Compound	Symmetry	Method	Volume [Å³/atom]	measured
Cs2Hg3I8·H2O	Cm	r2SCAN+rVV10	36.5	volume = 36.67 Å³/atom (296 K, diffraction)
NbMo	Cmmm	GGA-PBEsol	16.3	-
LiMgIrIn	F-43m	r²SCAN	16.3	-
Li2ZnGe	F-43m	LDA	13.3	volume = 14.28 Å³/atom (diffraction)